Calculated properties

Compound	Symmetry	System	Theory	Remark	Net magnetic moment [μB per atom]	observed
Mg2CrAu	C2/m, monoclinic	-	r2SCAN meta-GGA	-	0.00	-
BaEuAg2	Pmn21, orthorhombic	-	r2SCAN meta-GGA	-	1.85	-
MnRuAs4	P2/m, monoclinic	-	r2SCAN meta-GGA	-	0.00	-
Rb4AuI3	Cmmm, orthorhombic	-	r2SCAN+rVV10	-	0.00	-
Pt7Ni2	P-31m, trigonal	+2.4% (11-20) biaxial strain	HSE12s	-	0.63	-
Ce2Ir12Si7	P-6, hexagonal	-	r2SCAN meta-GGA	-	0.00	-
FePtNi14	Amm2, orthorhombic	-2.25% (100) biaxial strain	r2SCAN meta-GGA	-	0.87	-
Ag2NiCl6	Pnnm, orthorhombic	-	r2SCAN+U	-	0.00	-
PbTaSe2	P-6m2, hexagonal	-	r2SCAN+D4	-	0.00	-
RbHg3Cd3GeAs3S12	R3	-	r2SCAN meta-GGA	-	0.00	-
Pr4Co3O10	P21/c, monoclinic	-	r2SCAN+U	4f moments left out; the magnetic order is undecided	0.41	-
VPt5	Cmmm	-	LAK	-	0.25	-
Hf3Zr3CrBi2	P-62m, hexagonal	-	r2SCAN meta-GGA	-	0.30	-
MgNiI4	P2/m, monoclinic	-	r2SCAN+U+rVV10	-	0.00	-
MnGa	P213, cubic	at p = 10 GPa	SCAN	-	1.54	-
PtAu3H2	Cmcm, orthorhombic	-	r2SCAN+D4	-	0.00	-
OsOCl2	Immm	-	r2SCAN+rVV10	-	0.00	-
CuSnGeO5	C2/c, monoclinic	-	DFT-LDA	-	0.12	-
Mn3PaSe6	R3, rhombohedral	-	r2SCAN meta-GGA	-	1.40	-
Y4GeTe3	R-3m, rhombohedral	-	r2SCAN meta-GGA	-	0.00	-
MgFe2O4	Imma, orthorhombic	-	HSE06 hybrid DFT	-	0.00	MgFe2O4 (spinel, Fd-3m): saturation moment per atom = 0.157 μB
CrAl5	P6322	-	r2SCAN meta-GGA	-	0.00	-
CoFePdNi	P2/m, monoclinic	-	r2SCAN meta-GGA	doubtful: the cell isn't fully relaxed	1.53	Fe0.25Co0.25Ni0.25Pd0.25 (alloy, Fm-3m): saturation moment per atom = 1.478 μB (magnetization isotherm at 50 K)
Cs2CaP2O6	R-3m, rhombohedral	-	r2SCAN+rVV10	-	0.00	-
Cs3La2PaSe6	C2/m, monoclinic	-	r2SCAN+rVV10	-	0.00	-
RbAuPo	P63/mmc	-	r2SCAN+rVV10	-	0.00	-
PbLa2S4	Fd-3m, cubic	-	r2SCAN meta-GGA	-	0.00	-
YbRh2Si2	I4/mmm, tetragonal	-	r2SCAN meta-GGA	-	0.05	-
NaCu6In6	Immm, orthorhombic	-	r2SCAN meta-GGA	-	0.00	-
FeIr4	I4/m, tetragonal	-	r2SCAN meta-GGA	-	0.00	-
Pu2C2Br	C2/c, monoclinic	-	r2SCAN meta-GGA	-	0.00	-
Ba2CrNbS6	C2/m, monoclinic	-	r2SCAN meta-GGA	-	0.00	-